When Ge2O6Zr [P-31m] is calculated with DFT (PBEsol), the G_VRH is 117.9 GPa, the polycrystalline Young's modulus (Hill) is 301.0 GPa, the elastic stiffness constant C11 is 398.4 GPa, the elastic stiffness constant C12 is 163.8 GPa and the elastic stiffness constant C13 is 152.0 GPa.
When Bi4LaPd15 [P4/mmm] is calculated with r2SCAN meta-GGA, the enthalpy of formation is -0.33 eV atom⁻¹.
When Cr4Ga6Se15 [Cm] is calculated with r2SCAN meta-GGA, the elastic stiffness constant C46 is 0.7 GPa.
Experiment gives O3SnTi (R-3) a bulk modulus of 23 GPa (synchrotron powder diffraction in a diamond anvil cell to 19 GPa). When ilmenite-type O3SnTi [R-3] is calculated with r²SCAN+rVV10, the compression modulus is 44 GPa.
We ran r2SCAN meta-GGA on Li2O5Os [Cc] and found that its cohesive energy Ec including the spin-orbit interaction is 4.61 eV atom⁻¹.
We ran r2SCAN meta-GGA on HfTaY2Zn12 [P-6m2] and found that its density is 8.338 g/cm3, its average nearest-neighbor distance is 2.716 Å, its cell length a is 5.916 Å, its unit-cell edge length c is 8.686 Å and its ⟨d⟩ from the Ta site to its 12 NNs is 2.870 Å.
We ran r2SCAN meta-GGA on Ni4Ge3Si [P21/m] and found that its shear modulus of elasticity is 75 GPa and its modulus of elasticity is 195 GPa.
When AsCrS [Pca21] is calculated with r2SCAN meta-GGA, the hole effective density of states (Nv) at room temperature is 7e+19 cm⁻³, the energy separation to the next valence band of the same spin is 0.02 eV and the magnitude of the VBM offset between spin channels is 0.10 eV.
We ran HSE06 hybrid DFT on C8H30N4O24Sc2 [P-1] and found that its calculated smallest valence-to-conduction band separation at the same k-point is 5.25 eV and its calculated fundamental gap including spin–orbit effects is 5.22 eV.
We ran r2SCAN meta-GGA on CuNi2Y3 [P4/mmm] (remark: without LO-TO splitting) and found that its top zone-centre optical mode is 175 1/cm.
When CaMnSi [P4/nmm] is calculated with r2SCAN meta-GGA, the elastic stiffness constant C11 is 132 GPa, the elastic stiffness constant C12 is 9.4 GPa, the elastic stiffness constant C13 is 37.9 GPa, the elastic stiffness constant C33 is 91.3 GPa, the elastic stiffness constant C44 is 47.6 GPa and the elastic stiffness constant C66 is 49.6 GPa.
We ran r²SCAN+rVV10 on SiYON glass (31.7 at.% Si, 10 at.% Y, 18.1 at.% O and 40.2 at.% N) (remark: a learned potential made the glass) and found that its density is 3.578 g/cm3, its modulus of elasticity is 160.618 GPa, its ⟨CN_cation⟩ is 4.538, its average distance between bonded atoms is 1.938 Å and its per-atom formation energy is -1.847 eV atom⁻¹.
We ran r²SCAN+rVV10 on a (0001)-oriented AlGa5O9 surface [P-3] and found that its surface energy γ is 1.45 J/m².
When Bi3La7N2 [I4/mmm] is calculated with r²SCAN+rVV10, the number of electrons in occupied 6p states per Bi atom is 3.6, the occupied Bi 6p band center relative to the Fermi level is -2.68 eV, the number of electrons in occupied 2p states per N atom is 3.8 and the occupied N 2p band center relative to the Fermi level is -3.42 eV.
When C16H15NO4 [P-1] is calculated with r²SCAN+rVV10, the calculated band gap is 2.00 eV.
We ran HSE06 hybrid DFT on a (001) film of FeF2 (about 10 Å thick, with Cl for the outermost F) and found that its highest spin moment of any atom is 3.639 μB.
When Nb4SiB [P4/mcc] is calculated with r2SCAN meta-GGA, the compression modulus is 213 GPa.
We ran DFT (PBEsol) on Au2LaP2Sr [P-3m1] (-2.4% strain applied along the [11-20] axis) and found that its min. optical phonon freq. at Γ (imag. as negative) is 57.87 1/cm.
We ran r2SCAN meta-GGA on Rb2S4SnTh [P2/m] (remark: without LO-TO splitting) and found that its top zone-centre optical mode is 288 1/cm.
Experiment gives La2Li2O10Ti3 (I4/mmm) a band gap of 3.64 eV (powder). When Ruddlesden–Popper La2Li2O10Ti3 is calculated with r²SCAN + spin-orbit coupling, the r2SCAN+SOC band gap is 2.57 eV.
When YSc5Se6 [C2/m] is calculated with r2SCAN meta-GGA, the minimum Sc–Se interatomic distance is 2.70 Å and the minimum Y–Se interatomic distance is 2.82 Å.
We ran r2SCAN meta-GGA on Au2Zn4Zr3 [C2/m] and found that its volume scaling exponent of the magnetic moment is 7.22 and its K is 118 GPa.
When Cl5Fr3Mn [I4/mcm] is calculated with r²SCAN+U+rVV10, the saturation magnetic polarisation Js is 0.18 T.
We ran LAK on Ge2In2Te5 [P-3m1] and found that its average DOS within approximately ±0.2 eV of the Fermi level is 0.215 states/eV per atom.